First-principles data

Calculations on rock-salt TiN (Fm-3m) (+1% uniaxial strain along [111]) with GGA-PBEsol yield a volume of 9.4 Å³/atom. In experiments on unstrained TiN (Fm-3m), the volume is 9.49 Å³/atom (diffraction). With r2SCAN+rVV10, we obtain for Zn$_4$SbPI$_2$ (R3m) a volume of 26.2 Å³/atom.